HgIBr (space group Pca21, orthorhombic) | r2SCAN+D4 | computed band gap: 2.36 eV [experiment: HgIBr (alloy, Cmc21): band gap 2.7 eV (approximate absorption edge from UV-vis diffuse reflectance)]
FeSr2H6 (space group Fm-3m, cubic) | HSE06 | computed band gap: 3.73 eV
NiCu2Ag (space group P4/mmm) | LDA | formation enthalpy: 0.12 eV per atom
Sb2Se3 (space group Pnma, orthorhombic), 2D form, thickness of 3 layers | CHGNet 0.3.0+D3(BJ) (machine-learned potential) | cleavage energy: 0.60 J/m^2
AgCs2PS4 (space group C2, monoclinic) | r2SCAN+rVV10 | computed min. direct gap: 2.88 eV
MoLiCs2Cl6 (space group R-3, rhombohedral), double counting: following, kelvin: 600 | PBEsol+DMFT at 600 K, paramagnetic | DMFT band gap in the paramagnetic phase: 0.0 eV | largest long-lived local moment along one axis in paramagnetic DMFT: 2.6 μ_B | largest equal-time local moment along one axis in DMFT: 2.83 μ_B
AlZrC2 (space group R-3m) | PBEsol | intrinsic resistivity at 300 K: 19.4 μΩ·cm
Ge3Si2C (space group Imm2, orthorhombic), (100) surface plane, 9.1 Å slab | r²SCAN | specific surface energy: 1.21 J/m^2
RbH2PO4 (space group P21/c, monoclinic) | r²SCAN | mass density: 3.94 g/cc | energy relative to competing phases: 497 meV/atom | cohesive energy per atom: 3.98 eV per atom [experiment: RbH2PO4 (tetragonal, I-42d): density 2.8 g/cm³ (single crystal, 298 K)]
Ni2Ca3N3 (space group I4/mmm, tetragonal) | r²SCAN | mass density: 3.84 g/cc | energy relative to competing phases: 33 meV/atom | cohesive energy per atom: 4.53 eV per atom | D(EF): 0.28 per eV per atom
BaSiN2 (space group Cmce, orthorhombic) | r²SCAN | mass density: 5.27 g/cc | energy relative to competing phases: -133 meV/atom | cohesive energy per atom: 5.44 eV per atom
MoMgO3 (space group C2/m, monoclinic), (11-1) surface plane | r²SCAN | specific surface energy: 1.27 J/m^2
Ge6Si (space group C2/m, monoclinic), germanium-site arsenic (As_Ge) (site 4 of 6), 1 out of 36 | r²SCAN | ΔE_sub: 0.66 eV
Ge2ICl3 (space group Cm, monoclinic) | r2SCAN+rVV10 with independent particles and HSE06's gap, at long wavelengths | zero-frequency birefringence at the independent-particle level: 0.515 | static refractive index in the independent-particle approximation: 2.15
CrAcO3 (space group Pm-3m, cubic) | r2SCAN+U | mass density: 8.88 g/cc | energy relative to competing phases: -164 meV/atom
fcc Al, +1% equibiaxial strain in (110) | PBEsol (remark: doubtful: the k-mesh, or the interpolation on it, may be too coarse) | strain energy: 1.228 meV/atom | average in-plane stress (tensile positive): 1.548 GPa
Pd3Cs2Te4 (space group Fmmm, orthorhombic) | r²SCAN | electronic dielectric constant: 8.40
HfSiC2 (space group P3m1, trigonal) | PBEsol | softest optical mode frequency at q = 0 (negative if unstable): 160.9 cm-1 | relative permittivity εr (electronic contribution, averaged over directions): 11.86 | zero-frequency electronic refractive index (directional average): 3.443
GdCa3SbTe3 (space group Pm-3m, cubic) | r²SCAN | atomic volume: 31.9 A^3/atom
InLi3O3 (space group R-3, rhombohedral), hydrogen in an interstitial position (H_i) | r2SCAN, against HSE06's band edges | donor level of interstitial hydrogen below the conduction-band minimum: 0.12 eV | defect acceptor level above the valence band edge: 4.65 eV | distance of the deepest charge transition level from the closer band edge: 0.12 eV
diffused Si junction (initial layer: 45 nm, As 5×10²⁰/cm³, substrate doping: In 6×10¹⁷/cm³, anneal: 0.0012 s at 1250 °C, interstitial density ×5) | VASP (LDA) | electrical sheet resistance: 120 Ω/sq | electrically active surface concentration: 27.9 10¹⁹ cm⁻³
GaSc2N3 (space group I4/mmm, tetragonal), uniaxially strained by -4.5% along [001] | MACE-MPA-0 (machine-learned potential) | strain energy: 19.32 meV/atom | axial stress under uniaxial loading (tensile positive): -13.26 GPa
Mg2AgLiF6 (space group Immm, orthorhombic) | r²SCAN | mass density: 4.16 g/cc | energy relative to competing phases: 45 meV/atom | cohesive energy per atom: 4.44 eV per atom
Nb2TeO7 (space group P21/c, monoclinic) | r2SCAN+D4 | static εr: 37.6
SnSiGe2 (space group P-4m2, tetragonal) | HSE06 (remark: doubtful: the step to a band edge, which was taken from another method's bands, may not hold here) | computed direct gap Eg,dir: 0.717 eV
ZrSiC2 (space group P63mc, hexagonal) | PBE | electron effective mass m*: 0.47 m_e
θ-TaN, (11-20) surface plane, 8.9 Å slab | PBE | E_vac − EF: 4.44 eV [experiment: TaN (phase not stated): work function 4.3 eV (film, approximate, gate metal)]
ReNb (space group Pm-3m, cubic) | r²SCAN | mass density: 14.27 g/cc | cohesive energy per atom: 7.34 eV per atom | D(EF): 0.22 per eV per atom [experiment: Nb0.5Re0.5 (alloy, σ, P42/mnm): density 14.4 g/cm³]
laurite (RuS2) | PBE0@PBE | computed band gap: 2.15 eV [experiment: band gap 1.4 eV (laurite, approximate value)]
antifluorite Na2S (space group Fm-3m, cubic) | PBEsol | lattice parameter a: 6.497 angstrom | mass density: 1.890 g/cc | mean nearest-neighbor separation: 2.813 angstrom | shortest bond length from S to its first coordination sphere: 2.813 angstrom | maximum distance from S to its first-shell neighbors: 2.813 angstrom [experiment: a = 6.539 Å (antifluorite), density 1.856 g/cm³ (293 K)]
RuUGe (space group P-62m, hexagonal) | r²SCAN | mass density: 12.37 g/cc | energy relative to competing phases: 13 meV/atom | cohesive energy per atom: 5.76 eV per atom | D(EF): 0.48 per eV per atom
zinc-blende InP (space group F-43m), -0.75% biaxial strain in the (001) plane | PBEsol | hole eff. mass (directional harmonic avg.): 0.114 m_e | strain energy: 0.820 meV/atom | average in-plane stress (tensile positive): -0.680 GPa [experiment: unstrained InP (F-43m): hole mass 0.64 m_e (density-of-states)]